Within r2SCAN, harmonic, at constant volume, NaBa2N (R3m) is found to have a harmonic phonon specific heat C_ph at 298 K using the r2SCAN functional of 96.4 J/(mol K). Within DFT (r2SCAN), GaHoO3 (Pnma) is found to have a S_vib(50 K) of 6.5 J/(mol K), a S_vib(100 K) of 24.0 J/(mol K), a S_vib(200 K) of 64.0 J/(mol K), a S_vib(298 K) of 99.0 J/(mol K), a S_vib(600 K) of 175.0 J/(mol K) and a S_vib(1000 K) of 236.0 J/(mol K). VO4Se (P2_1/c) was studied in r2SCAN+U, where its C_V at 50 K equals 17.4 J/(mol K), its C_V at 100 K equals 45.6 J/(mol K), its C_V at 200 K equals 86.4 J/(mol K), its C_V at 298 K equals 109.2 J/(mol K), its C_V at 600 K equals 135.6 J/(mol K) and its C_V at 1000 K equals 144.0 J/(mol K). Within DFT (r2SCAN), Co5SiB2 (I4/mcm) is found to have an energy above hull (E_hull) of 17 meV/atom, a cohesive energy of 5.34 eV/atom, a N(E_F) of 0.35 per eV per atom, a bare Sommerfeld coefficient of 6.72 mJ/(mol K²) and a theoretical density of 7.74 g/cm^3. Mg2Sc3 (R-3m) was studied in DFT (r2SCAN), where its energy above hull (E_hull) equals 51 meV/atom, its cohesive energy equals 3.08 eV/atom, its N(E_F) equals 0.65 per eV per atom, its bare Sommerfeld coefficient equals 7.70 mJ/(mol K²) and its theoretical density equals 2.51 g/cm^3. Within DFT (r2SCAN), SnP2O7 (P2_1/c) is found to have a S_vib(100 K) of 38 J/(mol K), a S_vib(200 K) of 100 J/(mol K), a S_vib(298 K) of 155 J/(mol K), a S_vib(600 K) of 285 J/(mol K) and a S_vib(1000 K) of 399 J/(mol K). Within DFT (r2SCAN), SrZnAsF (P4/nmm) is found to have a S_vib(50 K) of 14.0 J/(mol K), a S_vib(100 K) of 46.4 J/(mol K), a S_vib(200 K) of 100.0 J/(mol K), a S_vib(298 K) of 136.4 J/(mol K), a S_vib(600 K) of 204.0 J/(mol K) and a S_vib(1000 K) of 254.4 J/(mol K). Within DFT (r2SCAN), V2Mg3O8 (R-3m) is found to have a C_V at 50 K of 17 J/(mol K), a C_V at 100 K of 75 J/(mol K), a C_V at 200 K of 176 J/(mol K), a C_V at 298 K of 231 J/(mol K), a C_V at 600 K of 292 J/(mol K) and a C_V at 1000 K of 312 J/(mol K). Experimentally, Al4SiC4 (P63mc) has a volume of 11.20 Å³/atom (298 K, diffraction), a density of 3.03 g/cm³ (hexagonal) and a bulk modulus of 182 GPa (powder, 295 K, energy-dispersive synchrotron X-ray diffraction to 6 GPa). α-Al4SiC4 was studied in DFT (r2SCAN), where its V(300 K) equals 11.32 Å3/atom, its ρ(300 K) equals 3.00 g/cm^3, its static bulk modulus B_0 equals 180 GPa, its K(T = 0 K) equals 175 GPa, its K(T = 300 K) equals 174 GPa and its constant-pressure heat capacity at 300 K equals 144.9 J/(mol K). Within r2SCAN, quasi-harmonic to first order, at constant pressure, with the electrons' part, if any, Zr3ScN4 (Pm-3m) is found to have a heat capacity at constant pressure at 300 K (r2SCAN) of 160.8 J/(mol K). Within PBEsol+DMFT, Al3RuMo2 (P6_3/mmc) (at the lattice parameters of Nb2RuAl3) is found to have a γ of 12.672 mJ/(mol K²). PdTi3C2 (P6_3/mmc) (element: Pd, at: M) was studied in r2SCAN, harmonic, at constant volume, where its harmonic phonon specific heat C_ph at 298 K using the r2SCAN functional equals 114.6 J/(mol K).